DFT results

We ran r2SCAN on Ag3AsS3 [C2/c] and found that its band centre from the valence band top (filled shells, S 3p) is -3.20 eV.

We ran HSE06 on the (100) facet of Ru₄Ir₄Co intermetallic [#139] (8.0 Å film) (remark: doubtful: it includes the strain energy of another functional's geometry) and found that its surface energy is 2.68 J/m².

When valence-band holes in perovskite LaO₃Rh is calculated with HSE06+SOC, the Seebeck coefficient at 900 K (doping 1e+18 per cm³) is 786 μV/K, the Seebeck coefficient at 900 K (doping 1e+19 per cm³) is 588 μV/K, the Seebeck coefficient at 900 K (doping 1e+20 per cm³) is 391 μV/K and the Seebeck coefficient at 900 K (doping 1e+21 per cm³) is 209 μV/K.

When unstrained HgS (F-43m) is measured, the volume is 25.05 Å³/atom (diffraction). When β-HgS (-2.4% uniaxial strain along [111]) is calculated with PBEsol, the volume is 25.3 Å³ per atom.

When FeNiGe4 [I4/mcm] is calculated with r2SCAN, the states at the Fermi level is 0.34 per eV per atom.

We ran HSE06+D3 on InAl₃Sb₄ (indium aluminum antimonide) [#31] and found that its calculated band gap is 1.43 eV.

We ran r2SCAN on LaAg₆Al₂ intermetallic [#123] and found that its width of hyperbolic range is 0.00 eV and its mean interband ε2 from 800 to 2500 nm is 46.

When the laurionite-type BaHIO(001) surface (I-terminated, with H beneath, from the bulk band edges) is calculated with HSE06, the surface ionization energy is 6.75 eV.